BaBi2B4O10 (P21/c) by r²SCAN shifted to the HSE06 gap + spin-orbit coupling -> onset of direct absorption at 1 per μm 4.37 eV, calculated onset above band gap 0.08 eV, onset of direct absorption at 10 per μm 4.64 eV, direct absorption at 589 nm 0.00 per μm, efficiency of an ideal solar cell 0.5 μm thick by direct absorption 0.0 %
single-layer MoTe2/Cu(111) interface by r²SCAN+rVV10 with HSE06 band edges (remark: this method failed a lab check: a barrier's change between two contacts, against spectra) -> electron barrier 0.556 eV, hole barrier 0.82 eV
PdF2-type NiF2 (Pa-3) by r²SCAN+U -> volume 10.1 Å³/atom; vs measured: NiF2 (P42/mnm): volume = 11.11 Å³/atom (diffraction)
strontium calcium tin nitride Sr4Ca3Sn3N2 (Cmmm, no. 65), (001) facet, top layer Sr2Sn3, then Sr2Ca3N2 by r2SCAN -> work function 3.52 eV
CuAg9 (Cmmm) by r2SCAN -> permittivity at 633 nm (ε1) -16, permittivity at 633 nm (ε2) 1.2
Ra4TeSe3 (Pmmm, no. 47) by r²SCAN+rVV10 -> distance to the next valence band 0.00 eV
Sc2HI3 (C2/m) by r²SCAN+rVV10 -> sizes of spin moments (with spin-orbit coupling, Sc) 0.23 μB
barium copper oxide BaCu2O2 (I4_1/amd, no. 141) by PBEsol -> hole mass (harmonic mean over directions) 0.846 m_e
rutile manganese(II) fluoride (P4_2/mnm, no. 136) by r²SCAN+U -> bulk modulus 94 GPa; vs measured: bulk modulus = 89.1 GPa (rutile, 293 K, isothermal, Hill average of single-crystal constants, pulse ultrasonic)
(11-1) Cd2Zn2TeSe3 surface (C2, no. 5) by HSE06, as a correction to r²SCAN+rVV10 -> surface ionisation energy by HSE06 at the most stable face 6.02 eV, surface electron affinity by HSE06 4.17 eV
Ag-Al compound Ag5Al4 (C2/m, no. 12) by r2SCAN -> reflectance (450 nm) 69 %, reflectance (550 nm) 69 %, reflectance (633 nm) 71 %, reflectance (650 nm) 72 %
Mg-Zr-Co-In compound MgZr4Co2In4 (P2/m, no. 10) by r2SCAN -> shear modulus 49.0 GPa, Young's modulus 124 GPa, Poisson ratio 0.27, density 7.17 g/cm³, hydrostatic bulk modulus 89.7 GPa, universal anisotropy index 0.30
Tc3Ni in contact with a-Al2O3 by r²SCAN with HSE06 band edges (remark: a learned potential made the glass; doubtful) -> hole barrier 4.05 eV
FeCoIrZn (F-43m) by r2SCAN -> electrons per atom (filled shells, Zn 3d) 9.9, band centre from the Fermi level (filled shells, Zn 3d) -7.12 eV
Ba2MgB6O12 (R-3, no. 148), Cr atom occupying a Mg lattice site by r²SCAN with HSE06 band edges (remark: further charges may be stable) -> transition level above valence band (+2/+1) 0.92 eV, transition level below conduction band (+2/+1) 6.27 eV, transition level above valence band (+1/0) 4.82 eV, transition level below conduction band (+1/0) 2.38 eV, transition level above valence band (0/-2) 6.47 eV, transition level below conduction band (0/-2) 0.73 eV
barium copper nickel fluoride Ba2Cu2NiF12 (P-1, no. 2) by r²SCAN+U -> elastic constant (C24) -6.8 GPa, elastic constant (C25) 2.9 GPa, elastic constant (C26) -2.9 GPa, elastic constant (C34) -6.4 GPa, elastic constant (C35) -2.9 GPa, elastic constant (C36) -4.7 GPa
(11-1) Ag4CuCd7In4Se15At surface (P1, no. 1) by r2SCAN -> surface energy 0.34 J/m2
barium yttrium scandium sulfide Ba3YScS6 (R-3c, no. 167), T = 300 K by r²SCAN+rVV10 -> frequency below which heat is carried in 100 nm grains (50%) 54 cm-1, frequency below which heat is carried in 100 nm grains (90%) 206 cm-1
barium samarium sulfide BaSm2S4 (Pnma, no. 62), T = 600 K by r²SCAN+rVV10 -> lattice thermal conductivity 1.5 W/(m K), isotopically pure lattice thermal conductivity 1.5 W/(m K), lattice thermal conductivity in 100 nm grains 1.2 W/(m K), lattice thermal diffusivity 0.94 mm²/s, isochoric heat capacity 1.54 MJ/(m³ K), heat capacity weighted anharmonic linewidth percent of frequency 4.2
RbScCr2O8 (Pnma) by r2SCAN -> electron mass (along b) 2.7 m_e, electron mass (along c) 3.2 m_e
cobalt tin chloride CoSnCl6 (R-3, no. 148) by HSEsol -> net magnetic moment 0.38 μB/atom
HfBC (P63/mmc) by PET-OMat-S (machine-learned potential) -> lowest optical phonon at the zone centre (negative if imaginary) 83.15 cm⁻¹
lanthanum molybdenum oxide La2MoO6 (I4_1/acd, no. 142), F interstitial by r²SCAN, against HSE06's band edges -> defect's donor level, below the conduction-band bottom 2.05 eV, defect's deepest level, from the nearer band edge 1.95 eV, defect's acceptor level, above the valence-band top 1.95 eV
Ba2ScO3F (I4mm) by r2SCAN -> formation energy -3.54 eV/atom
SrPdAg4 (F-43m) by r2SCAN -> absorption of a small sphere in water (400 to 700 nm) 32 μm²/μm³, absorption of a small sphere in water (700 to 1350 nm) 3.4 μm²/μm³
CrVO4-type InPO4 (Cmcm) by r2SCAN -> formation energy -2.30 eV/atom
La-Ir-Al compound LaIr5Al2 (I4/mmm, no. 139), at the lattice parameters of LaPt5Al2 by HSE06 -> lowest optical phonon at the zone centre (negative if imaginary) -31.12 cm⁻¹
CaPbGeCl6 (P42nm) by r²SCAN+rVV10 -> energy above hull 71 meV/atom, cohesive energy 3.59 eV/atom, density 3.40 g/cm³, formation energy with spin-orbit coupling -1.638 eV/atom
Sr3Pd4Ge4 (Immm) by r2SCAN -> mean Bader charge (Sr) 1.42 e, mean Bader charge (Pd) -0.74 e, mean Bader charge (Ge) -0.32 e
Ti2AgZn (P4/mmm) by r2SCAN -> states at the Fermi level per eV per atom of its element (Ti 3d) 0.91, states at the Fermi level per eV per atom of its element (Ag 4d) 0.078, states at the Fermi level per eV per atom of its element (Zn 3d) 0.019
P42/mnm MoO2(100) on P4/mmm PdHg(110) by r²SCAN+rVV10 -> work of separation 0.630 J/m², shortest distance across 2.40 Å, contact potential 1.61 eV
Hf2MnIr2NiAl2 (P-4m2, no. 115) by r2SCAN -> bulk modulus 206 GPa